{"formula": "In2Mo6Se6 (hexagonal quasi-1D chain structure, P63/m, Z = 1, X-ray diffraction)", "source": "measured", "unit-cell volume [Å³]": 305}
{"formula": "Ti3SnC2 (MAX phase, P63/mmc, 12 atoms per cell)", "source": "measured", "unit-cell volume [Å³]": 158.2}
{"formula": "Ca3H32C4P2O26 (P-1, Z = 1, 150 K, diffraction)", "source": "measured", "unit-cell volume [Å³]": 598.5}
{"formula": "Mn2Hg5 (P4/mbm, 14 atoms per cell, diffraction)", "source": "measured", "unit-cell volume [Å³]": 285.4}
{"formula": "C9H10BrIO (P-1, Z = 2, 203 K, diffraction)", "source": "measured", "unit-cell volume [Å³]": 528}
{"formula": "SnTe (Fm-3m, Z = 4, X-ray powder diffraction)", "source": "measured", "unit-cell volume [Å³]": 251.2}
{"formula": "NdTl (Pm-3m, 2 atoms per cell, diffraction)", "source": "measured", "unit-cell volume [Å³]": 56.98}
{"formula": "CdIn2Te4 (tetragonal, I-4, Z = 2)", "source": "measured", "unit-cell volume [Å³]": 474.7}
{"formula": "CoGa2O4 (partly inverse spinel, Fd-3m, Z = 8, inversion parameter 0.45)", "source": "measured", "unit-cell volume [Å³]": 573.2}
{"formula": "HgS (cinnabar, P3121, Z = 3)", "source": "measured", "unit-cell volume [Å³]": 141.8}
{"formula": "B (tetragonal, 50 atoms per cell, P42/nnm, 50 atoms per cell)", "source": "measured", "unit-cell volume [Å³]": 387.3}
{"formula": "Cd3P2 (D5_9, P42/nmc, Z = 8)", "source": "measured", "unit-cell volume [Å³]": 940}
{"formula": "MnCO3 (R-3c, hexagonal axes, Z = 6, diffraction)", "source": "measured", "unit-cell volume [Å³]": 308.4}
{"formula": "NdSbTe (P4/nmm, Z = 2)", "source": "measured", "unit-cell volume [Å³]": 174.2}
{"formula": "Rb2VCuS4 (Fddd, 64 atoms per cell, X-ray diffraction)", "source": "measured", "unit-cell volume [Å³]": 1699}
{"formula": "GdFSO4 (Pnma, Z = 4, single crystal, single-crystal structure determination)", "source": "measured", "unit-cell volume [Å³]": 380.9}
{"formula": "SiP2O7 (cubic high-temperature form, Pa-3, Z = 4, X-ray powder diffraction)", "source": "measured", "unit-cell volume [Å³]": 415.2}
{"formula": "BaPt2 (MgCu2 type, Fd-3m, Z = 8)", "source": "measured", "unit-cell volume [Å³]": 493.8}
{"formula": "AlAs (cubic, F-43m, Z = 4)", "source": "measured", "unit-cell volume [Å³]": 178.5}
{"formula": "CeBMoO6 (P21/c, 36 atoms per cell, 173 K, diffraction)", "source": "measured", "unit-cell volume [Å³]": 455.1}
{"formula": "Co2P2H4PbO10 (P21/m, 38 atoms per cell, 296 K, diffraction)", "source": "measured", "unit-cell volume [Å³]": 380.7}
{"formula": "ScSiTe3 (hexagonal, R-3, hexagonal axes, 30 atoms per cell)", "source": "measured", "unit-cell volume [Å³]": 905.2}
{"formula": "ZrO2 (cubic fluorite, Fm-3m, 12 atoms per cell, value depends on stabiliser content)", "source": "measured", "unit-cell volume [Å³]": 134.2}
{"formula": "YbSe (Fm-3m, 8 atoms per cell, diffraction)", "source": "measured", "unit-cell volume [Å³]": 208.7}